DFT results

beta-LaSc3(BO3)4 (R32), holes
functional: r2SCAN with spin–orbit coupling
Seebeck coefficient at 600 K (doping 1e+18 per cm³): 667 μV/K
Seebeck coefficient at 600 K (doping 1e+19 per cm³): 469 μV/K
Seebeck coefficient at 600 K (doping 1e+20 per cm³): 275 μV/K
Seebeck coefficient at 600 K (doping 1e+21 per cm³): 106 μV/K

tetragonal zirconium oxysulfide
functional: LAK
volume: 14 Å³ per atom
experimental value: ZrOS (P213): volume = 15.40 Å³/atom (diffraction)

ZrNbGe (P4/nmm)
functional: r2SCAN
electrons per atom (filled shells, Zr 4d): 3.1
band centre from the Fermi level (filled shells, Zr 4d): -1.85 eV
electrons per atom (filled shells, Nb 4d): 4.3
band centre from the Fermi level (filled shells, Nb 4d): -2.14 eV
electrons per atom (filled shells, Ge 4s): 1.3
band centre from the Fermi level (filled shells, Ge 4s): -9.11 eV

bismuth oxysulfide (#58), neutral vacant O site (Va_O), O-rich
functional: r2SCAN
formation energy: 3.3 eV

LuS₂ (#12)
functional: r2SCAN
lowest optical phonon at the zone centre (negative if imaginary): 68.40 cm⁻¹
mean electronic relative permittivity: 6.477
long-wavelength refractive index (mean over directions): 2.545

iodargyrite (silver(I) iodide)
functional: LAK
bulk modulus: 26 GPa
experimental value: bulk modulus = 24 GPa (B4, 295 K)

RhSiTe (#14)
functional: r2SCAN with spin–orbit coupling
remark: The undoped crystal's own electrons and holes change the coefficient by 10 μV/K or more up to 10¹⁸ per cm³ at 600 K and up to 10¹⁹ at 900 K, and the second set's often at heavier doping and lower temperature too. Those values hang on the gap, and on giving electrons and holes the same relaxation time. r2SCAN usually makes a gap too narrow. HSE06 gives these bands a gap of 0.95 eV
undoped Seebeck coefficient with scattering by density of states (300 K): -637 μV/K
undoped Seebeck coefficient with scattering by density of states (600 K): -282 μV/K
undoped Seebeck coefficient with scattering by density of states (900 K): -118 μV/K

NiPd (#166)
functional: r2SCAN
reflectance (450 nm): 64 %
reflectance (550 nm): 69 %
reflectance (633 nm): 71 %
reflectance (650 nm): 72 %

double perovskite barium dysprosium niobate, electron carriers
functional: r2SCAN with spin–orbit coupling
highest power factor over relaxation time (300 K): 36 ×10¹⁰ W/(m K² s)
highest power factor over relaxation time (600 K): 72 ×10¹⁰ W/(m K² s)
highest power factor over relaxation time (900 K): 100 ×10¹⁰ W/(m K² s)

Ti₃Nb₂C₃N₂ (#186)
functional: r2SCAN
formation energy: -1.2 eV per atom

Ni₆O₇ (#2)
functional: r2SCAN+U
formation energy: -1.1 eV per atom

LaS2 (C2/m), on the lattice of LaSe2
functional: r2SCAN
computed band gap: 2.2 eV